Computed values

crystal  space group  case  functional  remark  result  experiment
SrNb8O14  Pbam, #55  -  DFT (r2SCAN)  -  mean net atomic charge of Sr from Bader analysis 1.69 e; mean net atomic charge of Nb from Bader analysis 2.01 e; mean net atomic charge of O from Bader analysis -1.27 e  -
CoMnTe2  P-4m2, #115  -  r²SCAN + spin-orbit coupling  -  Co orbital magnetic moment (spin quantization axis along [0 1 −0.62]) 0.087 Bohr magnetons; Mn orbital magnetic moment (spin quantization axis along [0 1 −0.62]) 0.046 Bohr magnetons  -
Cd5TeSe4  P3m1, #156  -  HSE06 + spin-orbit coupling  -  undoped conductivity σ divided by scattering time τ at 300 K 1.1e-05 ×10¹⁸ per Ω m s; undoped conductivity σ divided by scattering time τ at 600 K 0.0069 ×10¹⁸ per Ω m s; undoped conductivity σ divided by scattering time τ at 900 K 0.073 ×10¹⁸ per Ω m s  -
ScRhIrZn  Pmmm  -  DFT (r2SCAN)  -  color coordinate L* 77; a* -2; CIELAB b* 0.00; chroma in the CIE L*a*b* colour space 2  -
Li4PdZrO6  C2, #5  -  DFT (r2SCAN)  -  electron band mass 2.40 mₑ  -
Y4PtGa3  Imm2, #44  at 1.5 GPa  hybrid DFT (HSE06)  -  volume 23.1 A^3/atom  -
CaxSr1−xO (x = 0.108)  Fm-3m, #225  random solid solution  DFT (r2SCAN)  -  enthalpy of mixing 11.6 meV per atom; alloy interaction parameter 0.242 eV per shared site; mass density 4.86 g/cm^3; unit-cell volume increase over the Vegard value 0.2 %  -
BeP2  C2/c  holes  r²SCAN + spin-orbit coupling  The undoped crystal's own electrons and holes change the coefficient by 10 μV/K or more up to 10¹⁸ per cm³ at 900 K, and the second set's often at heavier doping and lower temperature too. Those values hang on the gap, and on giving electrons and holes the same relaxation time. r2SCAN usually makes a gap too narrow. HSE06 gives these bands a gap of 1.53 eV  maximum PF/τ at 300 K with a Seebeck coefficient of at least 100 μV/K in magnitude 9.3 ×10¹⁰ W/(m K² s)  -
ScGeSbO6  P42nm, #102  substitutional Cr on the Sc site  r²SCAN with HSE06 band edges  further charges may be stable; Its formation energy is below zero at every Fermi level, so either the crystal takes up this defect in bulk, or a competing phase that would limit it isn't listed  ZPL position for electron capture by a center of charge +1 2.43 eV; Franck–Condon relaxation energy on electron trapping by the +1 charge state 0.74 eV; mean phonon energy of the q → q − 1 electron-capture transition with q = +1 81 meV; S (Huang–Rhys, lower bound) for e⁻ capture at q = +1 9.1; configuration-coordinate crossing-point barrier for electron capture by the +1 charge state 0.97 eV; peak photon energy emitted if electron capture by the +1 charge state is radiative 1.69 eV  -
C4H12O3Si  P21/c, #14  -  r²SCAN+rVV10  -  volume 8.6 A^3/atom  volume = 9.08 Å³/atom (100 K, diffraction)
triclinic Ag2Mo2O7  -  substitutional F on the O site, site 2i at 0.17 0.05 0.67  r²SCAN with HSE06 band edges  further charges may be stable  donor level (+/0) above E_v 2.10 eV; donor level (+/0) below E_c 0.99 eV  -
BiSbO4  I41/a, #88  -  PET-OMat-S+D3(BJ) (machine-learned potential)  -  volume 13.7 A^3/atom  BiSbO4 (C2/c): volume = 12.86 Å³/atom (293 K, diffraction)
Na3Sc3TiS8  R-3m  -  DFT (r2SCAN)  -  hull distance 11 meV per atom; cohesive energy 4.81 eV atom⁻¹; mass density 2.69 g/cm^3  -
SrLa2Au6  P6/mmm, #191  -  DFT (r2SCAN)  -  color coordinate L* 76; a* 0.00; CIELAB b* 12; chroma in the CIE L*a*b* colour space 12  -
Sc5Ir4Sn  P4/mmm, #123  -  DFT (r2SCAN)  -  electronic density of states N(E_F) with SO coupling 0.23 per eV per atom  -
Tm2MgSe4 spinel  -  -  r²SCAN+rVV10  -  mass density 5.99 g/cm^3; E_hull (compound itself excluded from the hull) 0 meV per atom  -